MgLiSeI (R3m) / PET-OMat-S (machine-learned potential) / lowest optical phonon at the zone centre (negative if imaginary): 37.39 cm⁻¹ / mean lattice thermal conductivity at 300 K: 6.068 W/(m K) / lattice thermal conductivity across the c axis at 300 K: 7.044 W/(m K) / lattice thermal conductivity along the c axis at 300 K: 4.117 W/(m K) / mean lattice thermal conductivity at 300 K with a single isotope of each element: 6.195 W/(m K)
AgNi₅ (P4/mmm) / MACE-MPA-0 (machine-learned potential) / lowest optical phonon at the zone centre (negative if imaginary): 81.30 cm⁻¹
ordered Zr₀.₅Ti₀.₅Te₂ (P2/m), under biaxial strain of +1.2% in the (100) plane / DFT-LDA / lowest optical phonon at the zone centre (negative if imaginary): 81.73 cm⁻¹
SnTlAlHgBr₄ (Cm) / DFT (PBEsol) / lowest optical phonon at the zone centre (negative if imaginary): 27.08 cm⁻¹
In₆P₃As₂Sb (P3m1) / DFT (PBEsol) / lowest optical phonon at the zone centre (negative if imaginary): 25.53 cm⁻¹ / mean lattice thermal conductivity at 300 K: 10.28 W/(m K) / lattice thermal conductivity across the c axis at 300 K: 11.81 W/(m K) / mean lattice thermal conductivity at 300 K with a single isotope of each element: 10.30 W/(m K)
Y₂O₂Te (I4/mmm) / DFT (PBEsol) / lowest optical phonon at the zone centre (negative if imaginary): 72.32 cm⁻¹ / mean lattice thermal conductivity at 300 K: 4.861 W/(m K) / lattice thermal conductivity across the c axis at 300 K: 6.224 W/(m K) / mean lattice thermal conductivity at 300 K with a single isotope of each element: 4.888 W/(m K)
scheelite-type ZrGeO₄, under biaxial strain of +1.5% in the (001) plane / r2SCAN meta-GGA / lowest optical phonon at the zone centre (negative if imaginary): 170.4 cm⁻¹ / mean electronic relative permittivity: 4.578 / long-wavelength refractive index (mean over directions): 2.140 / birefringence (extraordinary less ordinary index): -0.065
PbCa₄Te₅ (I4/mmm), P = 2 GPa / r2SCAN meta-GGA / lowest optical phonon at the zone centre (negative if imaginary): 29.07 cm⁻¹ / mean electronic relative permittivity: 8.665 / long-wavelength refractive index (mean over directions): 2.944
Al₂Na₂As₃ (P2₁/c), under biaxial strain of +1.2% in the (010) plane / DFT (PBEsol) / lowest optical phonon at the zone centre (negative if imaginary): 31.61 cm⁻¹
CS₂ (Pnma), P = 2 GPa / DFT-LDA / lowest optical phonon at the zone centre (negative if imaginary): 33.09 cm⁻¹
SnPb4Se2Te3 (R3m) / PET-MAD-S 1.6 (machine-learned potential) / lowest optical phonon at the zone centre (negative if imaginary): 26.31 cm⁻¹
fluorite-type PtGa2 (Fm-3m), +2% uniaxial strain along [001], other dimensions held / r2SCAN meta-GGA / lowest optical phonon at the zone centre (negative if imaginary): 155.3 cm⁻¹ / resistivity from phonons at 300 K (in the basal plane): 11.65 μΩ cm / resistivity from phonons at 300 K (along c): 10.91 μΩ cm / electron-phonon coupling constant λ: 0.703 / electrons' mean free path at 300 K: 7.737 nm; vs expt.: unstrained PtGa2 (Fm-3m): resistivity = 19.05 μΩ cm (single crystal, 293 K, four-probe)
Ni₃MnS₄ (P4̄3m), under biaxial strain of -1.5% in the (110) plane / PET-OMat-S (machine-learned potential) / lowest optical phonon at the zone centre (negative if imaginary): 108.8 cm⁻¹
1T-ZrTe2 (P-3m1), +4.5% uniaxial strain along [1-100], other dimensions held / HSE06+D3(BJ) / lowest optical phonon at the zone centre (negative if imaginary): 106.8 cm⁻¹
Rb3InP2 (Ibam) / r2SCAN meta-GGA / lowest optical phonon at the zone centre (negative if imaginary): 42.14 cm⁻¹
LuNaSe₂ (R3̄m) / PET-OMat-S (machine-learned potential) / lowest optical phonon at the zone centre (negative if imaginary): 101.2 cm⁻¹
In4Se3S (R3m) / rVV10 / lowest optical phonon at the zone centre (negative if imaginary): 19.79 cm⁻¹
BaCaNi (P21/m), -1% uniaxial strain along [100] / DFT (PBEsol) / lowest optical phonon at the zone centre (negative if imaginary): 51.04 cm⁻¹
Al₆BAs₇ (R3m) / r2SCAN meta-GGA / lowest optical phonon at the zone centre (negative if imaginary): 43.08 cm⁻¹
SrMg2H6 (P4/mmm) / DFT (PBEsol) / lowest optical phonon at the zone centre (negative if imaginary): 164.4 cm⁻¹ / mean electronic relative permittivity: 3.861 / long-wavelength refractive index (mean over directions): 1.965
Na2BePbP2 (P3m1) / N12 / lowest optical phonon at the zone centre (negative if imaginary): 48.44 cm⁻¹
MoNiO₃ (R3̄), under biaxial strain of -2% in the (0001) plane / DFT (PBEsol) / lowest optical phonon at the zone centre (negative if imaginary): 96.49 cm⁻¹
MoZrTi₆C₄ (R3m) / SevenNet-l3i5 (machine-learned potential) / lowest optical phonon at the zone centre (negative if imaginary): 170.6 cm⁻¹
AuSr₂Sb (P4/mmm) / DFT (PBEsol) / lowest optical phonon at the zone centre (negative if imaginary): 32.58 cm⁻¹
C₄H₁₀O (P1) / r2SCAN+D3(BJ) / lowest optical phonon at the zone centre (negative if imaginary): 54.94 cm⁻¹
Al₂Ru₃Mo (P4/mmm), using the MoRu₃Si₂ cell parameters / SG4 / lowest optical phonon at the zone centre (negative if imaginary): 134.8 cm⁻¹
In₂B₂PSb₃ (P3m1) / r2SCAN meta-GGA / lowest optical phonon at the zone centre (negative if imaginary): 29.48 cm⁻¹
wurtzite Si₀.₅Ge₀.₅ (P6₃mc) / DFT (PBEsol) / lowest optical phonon at the zone centre (negative if imaginary): 66.06 cm⁻¹
ScLa₂Ge₂ (Immm) / HSE06 hybrid DFT / lowest optical phonon at the zone centre (negative if imaginary): 86.97 cm⁻¹
CuAu₂Mg₃ (Cmmm) / r2SCAN meta-GGA / lowest optical phonon at the zone centre (negative if imaginary): 34.79 cm⁻¹
hexagonal WC (P-6m2) / PET-MAD-S 1.6 (machine-learned potential) / lowest optical phonon at the zone centre (negative if imaginary): 566.6 cm⁻¹
CuPt₂W (P4/mmm), under biaxial strain of +1.5% in the (100) plane / r2SCAN meta-GGA / lowest optical phonon at the zone centre (negative if imaginary): 93.02 cm⁻¹